Ba₂SeH₂ in #139, +0.8% uniaxial strain parallel to [100] | ωB97X | calculated direct gap E_g,dir: 7.614 eV
CO₂-III in #64, -1.2% uniaxial strain parallel to [100] | r²SCAN-L | calculated direct gap E_g,dir: 7.225 eV
BiSrBaF in #129, keeping the BaCaBiF lattice | HSE06 hybrid DFT | calculated direct gap E_g,dir: 1.173 eV
SnHgCu₂Te₄ in #82 | HSE12s | calculated direct gap E_g,dir: 0.407 eV
Ga₂Ru in #70, at a pressure of 1.5 GPa | revPBE0 | calculated direct gap E_g,dir: 2.149 eV
rutile HfO₂, under biaxial strain of +2% in the (001) plane | DFT (PBEsol) | calculated direct gap E_g,dir: 3.753 eV; vs observed: unstrained HfO2 (phase not stated): smallest direct gap 5.9 eV
Li₄Cs₂PSb in #25 | mBJ | calculated direct gap E_g,dir: 1.667 eV
N in C2/c | PBEsol+D3(BJ) | calculated direct gap E_g,dir: 7.368 eV; vs observed: N2 (Pa-3): optical gap 8.5 eV (film, 6 K, VUV absorption)
Y₂SiCrO₈ in #82, keeping the Y₂SiMoO₈ lattice | MGGAC | calculated direct gap E_g,dir: 1.198 eV
SrSc2O4 in Ama2 | r2SCAN meta-GGA | calculated direct gap E_g,dir: 4.118 eV
Ge₇S₃Se₄ in #160 | DFT (PBEsol) | calculated direct gap E_g,dir: 0.288 eV
SnMgSe₂ in #166 | MS-B86bl | calculated direct gap E_g,dir: 0.677 eV
HgZn₄Te₅ in #160 | PBEsol0+SOC | calculated direct gap E_g,dir: 1.662 eV
Zn₄SSe₃ in #38, -0.5% uniaxial strain parallel to [010] | HSE06 hybrid DFT | calculated direct gap E_g,dir: 2.544 eV
ThSrBr₆ in #148 | HSE06 hybrid DFT | calculated direct gap E_g,dir: 5.556 eV
PbCd₅Se₄Te₂ in #156 | HSE06 hybrid DFT | calculated direct gap E_g,dir: 1.218 eV
(100) CsHO surface in #62, film 8.8 angstroms in thickness | HISS | calculated direct gap E_g,dir: 4.677 eV
In2Ga3P2As3 in Imm2, -2% biaxial strain in the (001) plane | DFT (PBEsol) | calculated direct gap E_g,dir: 0.325 eV
W₂BiAgO₈ in #82 | WC | calculated direct gap E_g,dir: 2.315 eV
BaSr2Tl3S3Cl3 in Cm, -1% biaxial strain in the (001) plane | r2SCAN meta-GGA | calculated direct gap E_g,dir: 3.166 eV
C8H12S4 in P-1, at 1.5 GPa | HSE06+D3 | calculated direct gap E_g,dir: 2.626 eV
Tl₃TeBr in #12, under biaxial strain of +3% in the (100) plane | evGW@r²SCAN | calculated direct gap E_g,dir: 1.275 eV
monoclinic TaBiBa₂O₆, +2% uniaxial strain parallel to [100] | BLYP | calculated direct gap E_g,dir: 2.669 eV; vs observed: TaBiBa2O6 (R-3): band gap 3.2 eV (film, 40 nm, optical absorption)
orthorhombic GeSe | GW (G₀W₀@r²SCAN) | calculated direct gap E_g,dir: 1.347 eV; vs observed: smallest direct gap 1.15 eV (single crystal, room-temperature absorption)
Sn₂RbCsO₃ in #166, +3.6% shear deformation between [11̄00] and [0001] | DFT-LDA | calculated direct gap E_g,dir: 1.073 eV
AgNaS in #194 | HSE06 hybrid DFT | calculated direct gap E_g,dir: 0.971 eV
Zn₅Be₂S₇ in #160, under biaxial strain of +2% in the (0001) plane | HSE06 hybrid DFT | calculated direct gap E_g,dir: 3.657 eV | orientationally averaged effective hole mass (harmonic average): 0.576 m_0 | elastic strain energy: 7.167 meV atom⁻¹ | average in-plane normal stress (+ tensile, − compressive): 3.042 GPa
GaTl₂AgF₆ in #164 | ωB97X | calculated direct gap E_g,dir: 9.789 eV
(112̄0) Cd₃Mg₂Se₃Te₂ surface in #160, film 6.6 angstroms in thickness | DFT (PBEsol) | calculated direct gap E_g,dir: 1.737 eV
B₂S₃ in #36 | HSE06 hybrid DFT | calculated direct gap E_g,dir: 3.132 eV
AuLa₂LiO₂Te₂ in #115, keeping the LiLa₂AuO₂Se₂ lattice | HISS+SOC | calculated direct gap E_g,dir: 2.296 eV
KN₃ in #166, +4.5% shear deformation between [11̄00] and [112̄0] | DD-RSH-CAM | calculated direct gap E_g,dir: 8.313 eV